Experimental results

Experiment gives BiOCl (tetragonal, P4/nmm, Z = 2) a cell volume V of 110.8 Å³.
Experiments find that CeP (NaCl type, Fm-3m, Z = 4, structure type probable) has a cell volume V of 205.4 Å³.
Experiments find that K (Im-3m, 2 atoms per cell, 78 K, diffraction) has a cell volume V of 144.5 Å³.
Experiments find that HoNi2B2C (body-centered tetragonal, I4/mmm, Z = 2, powder, 10 K, neutron diffraction) has a cell volume V of 129.6 Å³.
Experiment gives NdMn2O5 (Pbam, Z = 4, diffraction) a cell volume V of 368.8 Å³.
Experiment gives Mn23C6 (Fm-3m, Z = 4, 298 K, diffraction) a cell volume V of 1189 Å³.
Experiments find that NaNO2 (Imm2, 8 atoms per cell, 120 K) has a cell volume V of 104.8 Å³.
Experiment gives UGa2 (AlB2 type, P6/mmm, 3 atoms per cell, 298 K, X-ray diffraction) a cell volume V of 61.83 Å³.
Experiments find that C10H6Br2O2S3 (P-1, Z = 2, 100 K, diffraction) has a cell volume V of 627.5 Å³.
Experiments find that Ag3AsS3 (proustite, R3c, hexagonal axes, 42 atoms per cell, 299 K, X-ray diffraction) has a cell volume V of 880.9 Å³.
Experiments find that BaFe12O19 (M-type hexaferrite, P63/mmc, Z = 2, powder, X-ray diffraction) has a cell volume V of 700 Å³.
Experiment gives VCl2 (CdI2 type, P-3m1, Z = 1, X-ray powder diffraction) a cell volume V of 65.43 Å³.